Calculated properties

[r²SCAN] MnCo3 (Fm-3m): theoretical density = 8.36 g/cm3, decomposition energy ΔE_d (compound minus competing phases) = 18 meV per atom, E_coh = 4.45 eV atom⁻¹, density of states at the Fermi level = 0.65 per eV per atom
[MACE-MPA-0 (machine-learned potential)] ordered Sc0.5In0.25Al0.25N (Pm): formation energy per atom = -1.2 eV atom⁻¹
[HSE06] 2H-molybdenum disulfide: computed smallest direct band-gap energy E_g,dir = 2.11 eV
[r2SCAN+U] Zn3MnF8 (Cm): rms atomic displacement of zinc per Cartesian direction at 298 K = 0.109 Å, rms atomic displacement of manganese per Cartesian direction at 298 K = 0.111 Å, rms atomic displacement of fluorine per Cartesian direction at 298 K = 0.147 Å
[r²SCAN] Heusler Co2MnGa (Fm-3m): Fermi-level DOS projected onto Co 3d orbitals (per eV per Co atom) = 0.77, Fermi-level DOS projected onto Mn 3d orbitals (per eV per Mn atom) = 0.55, Fermi-level DOS projected onto Ga 4s orbitals (per eV per Ga atom) = 0.016, Fermi-level DOS projected onto Ga 4p orbitals (per eV per Ga atom) = 0.16
[r²SCAN] CaLaPt4Sn2 (P-6m2), indium at the tin position (In_Sn), 1 out of 8: electronic density of states near the Fermi level (within about 0.4 eV) = 0.470 states/eV per atom
[r2SCAN+rVV10] C10H13NO3 (P-1): cell volume per atom = 8 A^3/atom
[r2SCAN shifted to the HSE06 gap] Dy2HfS5 (Pnma): long-wavelength index of refraction = 2.77, ε_∞ = 7.68, refractive index at 589 nm = 2.99, zero-frequency electronic birefringence Δn(0) = 0.052, birefringence (λ = 589 nm) = 0.068, threshold energy for direct absorption of 1 per micrometer = 2.52 eV
[r²SCAN] Ba2Au3In6 (P-62m): cell volume per atom = 27 A^3/atom
[r²SCAN] Ga2Al2Sb2O9 (Pbam): average volume of gallium atoms by Bader partitioning = 8.5 Å3, average volume of aluminum atoms by Bader partitioning = 3.2 Å3, average volume of antimony atoms by Bader partitioning = 19.0 Å3, average volume of oxygen atoms by Bader partitioning = 13.4 Å3
[HSE06 + spin-orbit coupling] Ag2InBSe4 (I-4), hole carriers: S (300 K, doping 1e+18 cm⁻³) = 614 μV/K, S (300 K, doping 1e+19 cm⁻³) = 418 μV/K, S (300 K, doping 1e+20 cm⁻³) = 236 μV/K, S (300 K, doping 1e+21 cm⁻³) = 92 μV/K
[r²SCAN] Ni4Pd2Pt (Cmmm): imaginary part of the interband dielectric function at 0.5 eV = 122, imaginary part of the interband dielectric function at 0.75 eV = 66, imaginary part of the interband dielectric function at 1 eV = 43, imaginary part of the interband dielectric function at 1.25 eV = 34, imaginary part of the interband dielectric function at 1.5 eV = 30, imaginary part of the interband dielectric function at 2 eV = 17
[r²SCAN] YNi2Al2 (I4/mmm): computed energy band gap = 0.0 eV
[r2SCAN+rVV10] Ta(110) on TiAl-ended Ti3AlN(111) (antiperovskite structure): work of separation = 4.86 J/m2, W_ad (capped at 2γ_metal) = 4.86 J/m2, contact angle = 46 °, interfacial distance = 2.29 Å
[PBEsol] Ti2NbRuAl4 (Pmmm): cell volume per atom = 15 A^3/atom
[r2SCAN+rVV10] monolayer ZrS3 on Ru(10-11) (remark: the sheet didn't stay whole): energy per unit area to separate the interface into unrelaxed slabs = 4.198 J/m2, interlayer distance = 1.719 Å, work function Φ of the contact = 5.022 eV, change in vacuum level upon adsorption of the 2D material = -0.228 eV
[r²SCAN] MgV5Ru6 (Immm): DOS at the Fermi level = 0.78 per eV per atom
[HSE06] LiTa0.25Nb0.75O3 (R3c), statistically disordered mixed crystal: computed energy band gap = 5.1 eV [experimental value: undoped LiNb0.75Ta0.25O3 (alloy, R3c): band gap 4.1 eV (diffuse reflectance)]
[PET-OMat-S (machine-learned potential)] half-Heusler ErNiSb (F-43m): longitudinal sound speed in the polycrystalline material = 4.379 km/s, transverse sound velocity v_t of the polycrystalline aggregate = 2.608 km/s, Debye temperature from elastic wave velocities = 312.0 K
[r²SCAN] Pd4Cu3In (I4/mmm): imaginary part of the interband dielectric function at 3 eV = 9.2, imaginary part of the interband dielectric function at 5 eV = 5.1
[r2SCAN+SOC] Ga2Al4AsSb5 (P3m1): hole conductivity effective mass (directional harmonic mean) = 0.124 m₀
[PET-OMat-S (machine-learned potential)] YRuAu (Imma): lowest zone-center optical phonon frequency (negative if imaginary) = 34.58 cm⁻¹
[r2SCAN+U] Sr3CoRuO6 (001) (C2/c), Sr-terminated, with O beneath and, on the other side, O-terminated, with SrCo, pattern: 2 of 2 that end so beneath: averaged surface energy E_surf = 1.20 J/m2, energy of occupied surface states above the valence band maximum = 0.17 eV, average of the principal surface stresses (mean of both faces, tension positive) = -0.1 N/m
[LDA] MgZrIrIn (F-43m) (remark: without LO-TO splitting): ω_max(Γ) = 297 cm⁻¹